crystal, space group, experiment, functional, volume [Å³/atom]
Ba2Sr3Au4, P21/c, -, r2SCAN meta-GGA, 32.9
Hf2Ti2CrN4, Cm, -, SevenNet-l3i5 (machine-learned potential), 11.4
ZnMnSi2O6, C2/c, -, HSE06 hybrid DFT, 11.7
NdAgAs2, P4/nmm, NdAgAs2 (Pmmn): volume = 21.34 Å³/atom (diffraction), r2SCAN meta-GGA, 21.7